DFT results

| crystal | symmetry | method | result | measured |
|---|---|---|---|---|
| GaZnSc | P$\bar{6}$m2 | DFT (r2SCAN) | G 68.9 GPa; tensile modulus 165 GPa; Poisson's ratio 0.20; crystal density 5.77 g/cm³; modulus of hydrostatic compression 88.6 GPa; universal anisotropic index 0.31 | - |
| MgXe2 | P4/nmm | r2SCAN+rVV10 | interband part of Im ε(ω) at a photon energy of 3 eV 3.0; interband part of Im ε(ω) at a photon energy of 5 eV 0.14 | - |
| PbSnPt$_2$ | P$\bar{6}$m2 | HISS | theoretical band-gap energy 0.00 eV | - |
| MgBaO$_2$ | P4/nmm | DD-PBE0 | theoretical smallest valence-to-conduction band gap at the same k-point 5.286 eV | - |
| ScLaZn$_6$ | P4/mmm | DFT-PBEsol | mean atomic volume 17.5 Å³/atom | - |
| Zn$_{10}$YSr | Pmmm | DFT (r2SCAN) | mean atomic volume 17.3 Å³/atom | - |
| GaZnTlBr$_4$ | P2$_1$/m | r2SCAN+rVV10 | formation energy relative to the convex hull 62 meV per atom; cohesive energy (E$_{coh}$) 2.70 eV atom⁻¹; crystal density 5.10 g/cm³; heat of formation with spin-orbit effects included -0.819 eV atom⁻¹ | - |
| C$_{10}$H$_{14}$CrN$_2$NaO$_8$ | C2/c | r2SCAN+rVV10 | ⟨V$_{Bader}$⟩(Na) 9.5 Å3; ⟨V$_{Bader}$⟩(Cr) 7.8 Å3; ⟨V$_{Bader}$⟩(C) 6.8 Å3; ⟨V$_{Bader}$⟩(O) 16.5 Å3; ⟨V$_{Bader}$⟩(N) 8.5 Å3; ⟨V$_{Bader}$⟩(H) 5.5 Å3 | - |
| VFeZn2 | I4/mmm | DFT (r2SCAN) | mean atomic volume 13.2 Å³/atom | - |
| PbGe$_3$ | P$\bar{4}$m2 | DFT-PBEsol | mean atomic volume 27.0 Å³/atom | - |
| Th$_2$Cu$_3$K$_3$S$_7$ | Cmcm | DFT (r2SCAN) | theoretical E$_g$ (direct) 1.61 eV | optical gap 2.49 eV (at an unstated temperature, by optical spectroscopy) |
| Zn$_5$AuAg$_4$ | P4/mmm | DFT (r2SCAN) | heat of formation -0.07 eV atom⁻¹ | - |